r²SCAN+rVV10 run on rhombohedral In2Se3 in R3m, no. 160 finished: calculated bandgap energy = 0.97 eV; vs experimental value: band gap = 1.25 eV (alpha (3R), rhombohedral layered, 300 K, scanning tunnelling spectroscopy)
PBEsol run on cubic Li3Sb finished: calculated lowest direct bandgap = 2.428 eV; vs experimental value: Li3Sb (Fm-3m): smallest direct gap = 3.1 eV (film, optical)
HSE (33% exact exchange) with charged-cell correction run on GeO2 doped to 10^15 cm⁻³ with aluminum, grown at 1050 °C in 10^0 bar of hydrogen with the anion chemical potential a fraction 1 of the way from the anion-poor to the anion-rich limit, and subsequently annealed at 1000 °C (remark: hydrogen from H2 or its compound with the anion, whichever gives it the lower chemical potential) finished: acceptor depth = 0.692 eV
GW (G₀W₀@PBE) run on tetragonal PbTiO3 in P4mm finished: calculated bandgap energy = 3.55 eV
r²SCAN+rVV10 run on orthorhombic KSb in P212121, no. 19 finished: mean atomic volume = 38.0 Å³/atom; vs experimental value: KSb (P21/c): volume = 37.39 Å³/atom (diffraction)
PBEsol run on zinc-blende AlP finished: calculated bandgap energy = 1.45 eV; vs experimental value: band gap = 2.42 eV (cubic)
r²SCAN+rVV10 run on orthorhombic NaNbV2O8 in Pnma, no. 62 finished: ρ = 3.30 g/cm³, energy relative to competing phases = 41 meV per atom, energy of cohesion = 5.99 eV per atom
r2SCAN run on trigonal Hf2TiC3 in P-3m1, no. 164, vanadium substituting for Ti, 1/4 substitution finished: energy of substitution = 1.16 eV
PBEsol run on cristobalite-type BPO4 in I-4, no. 82, +1% isotropic strain within the (110) plane finished: calculated lowest direct bandgap = 7.426 eV
r²SCAN, of the electrons alone, at long wavelengths run on cubic CsK2Sb finished: birefringence Δn = 0.000, refractive index (RI) = 2.470; vs experimental value: refractive index = 2.34 (at 405 nm)
LDA run on cubic NaPd in Fd-3m, no. 227 (remark: doubtful) finished: density of states within about 0.2 eV of the Fermi energy = 0.345 states/eV per atom
PBEsol run on cubic LiPd2Pb in Fm-3m, no. 225 finished: ρ = 10.92 g/cm³, mean nearest-neighbour distance = 2.763 Å, unit cell dimension a = 6.381 Å, mean distance between the lead site and the 8 closest atoms = 2.763 Å; vs experimental value: a = 6.384 Å (diffraction)